DFT results

[revTPSS] Ir2Zn11 in I-43m: average volume per atom = 13.8 A^3/atom [lab value: volume = 14.53 Å³/atom (diffraction)]
[DFT (r2SCAN)] Li12MgZn12In4Ge16 in I-43m: average volume per atom = 18.9 A^3/atom
[mBEEF] TiSi3C4 in R3m: average volume per atom = 10.9 A^3/atom
[DFT-PBEsol] Y2SSe2 in Immm, (100)-plane biaxial strain: +1.5%: average volume per atom = 27.5 A^3/atom
[DFT (r2SCAN)] LiCdGe in P-6m2: average volume per atom = 19.3 A^3/atom
[DFT (r2SCAN)] Ag3Sn in Fm-3m: average volume per atom = 19.0 A^3/atom [lab value: Ag3Sn (Pmmn): volume = 18.49 Å³/atom (diffraction)]
[DFT (r2SCAN)] MoWIr2Co4 in Amm2, SL with (m, n) = (1, 1): average volume per atom = 12.7 A^3/atom
[DFT (r2SCAN)] TiNb2Rh in P4mm: average volume per atom = 16.5 A^3/atom
[HISS] MoRu3Co2 in P-6m2 (remark: doubtful): average volume per atom = 13.8 A^3/atom
[HSE06+D3(BJ)] GaAlTeS2 in Cmc2_1: average volume per atom = 21.7 A^3/atom
[r2SCAN+rVV10] Ba5In4Sb6 in Pmmn: average volume per atom = 36.6 A^3/atom [lab value: volume = 36.12 Å³/atom (120 K, diffraction)]
[r2SCAN+rVV10] HfBi4 in P4/mcc: average volume per atom = 30.3 A^3/atom
[DFT (r2SCAN)] AuO(OH) in P-1: average volume per atom = 11.7 A^3/atom
[DFT-PBEsol] CaNiIn4 in Cmcm: average volume per atom = 21.8 A^3/atom [lab value: volume = 22.13 Å³/atom (diffraction)]
[DFT (r2SCAN)] YbAg2P2 in P-3m1: average volume per atom = 19.5 A^3/atom
[MACE-MPA-0 (machine-learned potential)] IrCuZn6 in Pmm2: average volume per atom = 13.9 A^3/atom
[DFT (r2SCAN)] Mg2NH in I4_1/amd: average volume per atom = 10.7 A^3/atom
[DFT (r2SCAN)] Na3Mn2NpSe6 in C2/m: average volume per atom = 23.4 A^3/atom
[SCAN+rVV10] PtSiO3 in C2/m: average volume per atom = 11.9 A^3/atom
[rVV10] W4Se5STe2 in P1: average volume per atom = 22.4 A^3/atom
[PET-MAD-S 1.6 (machine-learned potential)] Ba4Pb2BiAsSb2 in Pm: average volume per atom = 41.2 A^3/atom
[r2SCAN+U+rVV10] TlMnCl3 in Pnma: average volume per atom = 24.6 A^3/atom
[MACE-MPA-0 (machine-learned potential)] PuGe2 in C2/c, +2.25% strain applied along the [001] axis: average volume per atom = 21.8 A^3/atom [lab value: unstrained PuGe2 (I41/amd): volume = 19.36 Å³/atom (diffraction)]
[DFT-PBEsol] cubic CaHfF6: average volume per atom = 19.1 A^3/atom
[DFT (r2SCAN)] ScCo4B in P6/mmm: average volume per atom = 11.6 A^3/atom
[DFT (r2SCAN)] Y2CuAl8 in P4/mmm: average volume per atom = 18.2 A^3/atom
[DFT-PBEsol] nine-layer rhombohedral BaRuO3, -2.4% strain applied along the [11-20] axis: average volume per atom = 13.3 A^3/atom [lab value: unstrained BaRuO3 (R-3m): volume = 13.78 Å³/atom (diffraction)]
[DFT (r2SCAN)] Mg7Sn in P-6m2: average volume per atom = 22.5 A^3/atom
[DFT (r2SCAN)] La2US5 in Pnma: average volume per atom = 23.6 A^3/atom
[TPSS] LaScGe2 in Amm2: average volume per atom = 23.4 A^3/atom
[DFT (r2SCAN)] TaNi14In in P4/mmm: average volume per atom = 11.4 A^3/atom
[rev-vdW-DF2] BaScPd2Ga2 in P-3m1: average volume per atom = 22.2 A^3/atom